Measured properties

- Yb(FeSb3)4 (Im-3, Z = 2, powder, 3 K, diffraction): unit-cell volume (lab-measured) 761 Å³
- ErMg (CsCl type, Pm-3m, 2 atoms per cell): unit-cell volume (lab-measured) 53 Å³
- SrFe12O19 (M-type hexaferrite, P63/mmc, 64 atoms per cell, powder, X-ray diffraction): unit-cell volume (lab-measured) 693 Å³
- LaSb (NaCl type, Fm-3m, Z = 4): unit-cell volume (lab-measured) 273 Å³
- Ni3Sn2 (Pnma, Z = 4, powder XRD): unit-cell volume (lab-measured) 301 Å³
- GdAl2 (Cu2Mg type, Fd-3m, Z = 8): unit-cell volume (lab-measured) 493 Å³
- Fe13Ge3 (Pm-3m, Z = 1): unit-cell volume (lab-measured) 191 Å³
- Cd3Mg (P63/mmc, Z = 2, powder, 298 K, ordered, annealed and aged, X-ray diffraction): unit-cell volume (lab-measured) 170 Å³
- Na8Al6Si6O24Cl2 (sodalite, P-43n, Z = 1): unit-cell volume (lab-measured) 693 Å³
- Cu3N (cubic, Pm-3m, Z = 1): unit-cell volume (lab-measured) 55 Å³
- Y2S3 (P21/m, Z = 6, 293 K, diffraction): unit-cell volume (lab-measured) 707 Å³
- LaSn3 (Pm-3m, Z = 1): unit-cell volume (lab-measured) 108 Å³
- Ba2Cd(BO2)6 (R-3, hexagonal axes, 63 atoms per cell, X-ray diffraction): unit-cell volume (lab-measured) 769 Å³
- CaFCl (rorisite, P4/nmm, Z = 2): unit-cell volume (lab-measured) 103 Å³
- KFe3As4H2O16 (C2/c, 104 atoms per cell, diffraction): unit-cell volume (lab-measured) 1350 Å³
- V2GaSn2 (Cmce, 40 atoms per cell, diffraction): unit-cell volume (lab-measured) 708 Å³